Computed values

At the DFT (LDA) level, Sc4Zr (I4/m) shows a V/N of 22.1 Å³ per atom.
At the OFR2 level, Sc5Ag4Cd intermetallic (P4/mmm) shows a V/N of 19.9 Å³ per atom.
At the DFT-r2SCAN level, CaLaSi3 (calcium lanthanum silicide) (Cmcm) shows a bulk modulus of 73 GPa.
According to DFT-r2SCAN, InNbS2 (P-6m2) has a bulk modulus of 56 GPa.
At the DFT-r2SCAN level, AgTcO4 (I41/amd) shows a V/N of 15.4 Å³ per atom. In the lab, AgTcO4 (I41/a) shows a volume of 13.84 Å³/atom (100 K, diffraction).
According to r2SCAN with HSE06 band edges, the B vacancy in BaZn(BO3)F (P-6) (remark: further charges may be stable) has a transition level (−1/−3) above E_v of 3.31 eV and a transition level (−1/−3) below E_c of 2.17 eV.
At the r2SCAN with HSE06 band edges level, N vacancy in BaSi6N8 (Imm2) (site 4c at 0.22 0 0.54, in the growth that favours it most) shows an E_form at the VBM (q = +2) of -1.06 eV, an E_form at the VBM (q = +1) of -0.91 eV, an E_form at the VBM (q = 0) of 2.44 eV, an E_form at the VBM (q = -1) of 6.18 eV, an E_form at the VBM (q = -2) of 10.42 eV and an E_form at the VBM (q = -3) of 15.10 eV.
According to DFT-PBEsol, CaYSe2 (calcium yttrium selenide) (R-3m) (under biaxial strain of +4.5% in the (0001) plane, other dimensions fixed) has a DOS within ~0.2 eV of E_F of 0.427 states/eV per atom, a ⟨v_F⟩ of 5.601 10⁵ m/s, an elastic strain energy of 40.72 meV per atom and an avg. in-plane stress (+ = tension) of 5.714 GPa.
At the r2SCAN+rVV10 with HSE06 band edges level, the Sr vacancy in SrCa2Te3 (strontium calcium telluride) (Immm) shows an unpaired electron count at charge -1 of 1 and an unpaired electron count at charge -2 of 0.00.
At the r2SCAN+U+rVV10 level, Tl2HgVCl6 (thallium mercury vanadium chloride) (I4/m) shows an energy above the ground-state hull of 59 meV per atom, a mass density of 5.66 g/cm^3 and a SOC-corrected formation energy of -1.125 eV/atom.
According to DFT-r2SCAN, Au2ZnGa intermetallic (C2/c) has a formation energy from the elements of -0.15 eV/atom.
According to DFT-r2SCAN, Sr2YZn6 intermetallic (P6/mmm) has a reflectivity at 450 nm of 52 %, a reflectivity at 550 nm of 67 %, a reflectivity at 633 nm of 71 % and a reflectivity at 650 nm of 71 %.
At the r2SCAN+rVV10 level, a hexagonal V2AlC(0001)/orthorhombic CsCuO(110) junction shows a shortest film–substrate distance of 3.42 Å and a potential step due to the interface dipole of 3.04 eV.
At the DFT-r2SCAN level, Sr2Ni3PtSn4 intermetallic (P-4m2) shows an electronic DOS at the Fermi energy of 0.52 per eV per atom.
At the r2SCAN+rVV10 level, ordered Al2Se0.5S2.5 (P1) shows a formation energy from the elements of -1.26 eV/atom.
At the DFT-r2SCAN level, VMoRuPt intermetallic (Pmmm) shows a CIELAB lightness of 84, an a* of 1, a b* (CIELAB color) of 0.00 and a CIELAB chroma of 1.